Computed values

Crystal  Space group  Case  Functional  Remark  Result  observed
MoMnNi2  I4/mmm  -  r²SCAN  doubtful  aggregate compressional wave velocity V_P 5.875 km/s; transverse elastic wave velocity in the polycrystal 3.211 km/s; Debye temperature (elastic) 463.3 K  -
La2Ir4SbAs3  P-4m2  -  r²SCAN  -  ρ × λ (worst axis) 25.9 ×10⁻¹⁶ Ω m²  -
scheelite LuVO4  -  -  PBEsol  -  Hill shear modulus 61.66 GPa; Hill Young's modulus E_H 164.1 GPa; stiffness matrix element C11 269.7 GPa; stiffness matrix element C12 133.2 GPa; stiffness matrix element C13 107.4 GPa; stiffness matrix element C33 231.3 GPa  -
Pm-3m ZrRu(110) on I4/mcm CuAl2(110)  -  -  r2SCAN+rVV10  -  separation work 3.46 J m⁻²; shortest interatomic distance across the interface 2.55 Å; work function of ZrRu minus that of CuAl2 -0.36 eV  -
SrSeO4  I4_1/amd  -  r²SCAN  -  K/μ 3.15; longitudinal wave speed c_L 4.77 km/s; S-wave velocity V_S 2.25 km/s; Debye-averaged speed of sound 2.53 km/s; Debye characteristic temperature 302 K; theoretical minimum κ_L 0.83 W/m·K  -
Cs2MnF5  P4/mmm  (001)-plane biaxial strain: +1%  HSE06  not the ground state  net magnetic moment μ 0.50 Bohr magnetons per atom  -
orthorhombic LaFeO3  Pnma  -  r2SCAN+U  -  max. atomic moment 3.93 μB; saturation magnetization 0.00 T; energy of the lowest non-ferromagnetic order relative to the ferromagnetic state -239 meV per magnetic atom  ordered moment = 4.4 μB (for Fe, 110 K, neutron powder diffraction), saturation magnetisation = 0.00829 T (orthoferrite (perovskite), 298 K, weak net moment of canted antiferromagnet)
La2RhB10  Pbam  -  r²SCAN  -  optical reflectivity R at 450 nm 35 %; optical reflectivity R at 550 nm 39 %; optical reflectivity R at 633 nm 42 %; optical reflectivity R at 650 nm 43 %  -
CsK2SbS4  I-42m  -  HSE06  -  calculated VBM–CBM gap 3.57 eV  -
Sc2NiP  P2_1/m  -  r²SCAN  metallic, and in good metals electrons carry most of the heat  K/μ 1.64; longitudinal wave speed c_L 6.78 km/s; S-wave velocity V_S 3.93 km/s; Debye-averaged speed of sound 4.36 km/s; Debye characteristic temperature 507 K; theoretical minimum κ_L 1.2 W/m·K  -
Rb2Bi3  Fmmm  -  r2SCAN+rVV10  -  modulus of rigidity 5 GPa; tensile modulus 14 GPa  -
Ni3PtSe8  R-3m  -  r2SCAN+rVV10  -  total DOS at the Fermi energy calculated with SOC 0.30 per eV per atom  -
Ni7Ge  Fm-3m  -  r²SCAN  -  avg. Bader charge (Ni) -0.03 e; avg. Bader charge (Ge) 0.20 e  -
Y2Ru4IrB4 (010) surface  Fmmm  top layer Y2Ir, then 2 B  r²SCAN  -  work function 3.92 eV  -
CsKSe3  Cmc2_1  -  ensemble Monte Carlo (on r2SCAN's valleys corrected by HSE06)  -  electron drift velocity v_d at E = 100 kV/cm 0.53 10⁷ cm/s  -
SrVCoAs2  I-4m2  -  r²SCAN  -  Sr-site V_zz -2.85 ×10²¹ V/m²; quadrupole asymmetry parameter for strontium 0.00; abs(C_Q) for Sr 21.0 MHz; frequency of the uppermost Sr NQR line 3.50 MHz; V-site V_zz 1.54 ×10²¹ V/m²; quadrupole asymmetry parameter for vanadium 0.00  -
Ca2ZrTiSi2O10  P-1  substitutional N on the O site, Wyckoff position 2i (0.39, 0.24, 0.57), at the chemical potential limit that most favours the defect  r2SCAN with HSE06 band edges  -  defect formation enthalpy with the Fermi energy at midgap 2.09 eV  -
NaAlSe2  C2/c  -  r²SCAN  -  E(VB) − E(VB−1) 0.00 eV  -
Ta4CTe5  C2/m  -  r²SCAN  -  ε_2^inter(3 eV) 12; ε_2^inter(5 eV) 9.7  -
HfZrTiVS8  P2/m  fixed HfZrTiSnS8 cell  HSE06  -  net magnetic moment μ 0.08 Bohr magnetons per atom  -
Y2Ga3Sn3  Pmmm  -  r²SCAN  -  ε_2^inter(3 eV) 13; ε_2^inter(5 eV) 6.6  -
MgP4  P2_1/c  vacant P site, crystallographic site 4e, x/a = 0.4, y/b = 0.61, z/c = 0.1  r2SCAN with HSE06 band edges  -  zero-phonon line for hole capture in charge state 0 0.63 eV; ΔE_b (classical, nonradiative hole capture, q = 0) 0.01 eV  -
AgFe(SO4)2 (001) surface  C2/m  top layer half a plane of Ag, then O  r2SCAN+U  -  surface energy σ 0.35 J m⁻²  -
Ti6MnFe14Si7  R3  -  r²SCAN  the magnetic order is undecided  net magnetic moment μ 0.11 Bohr magnetons per atom  -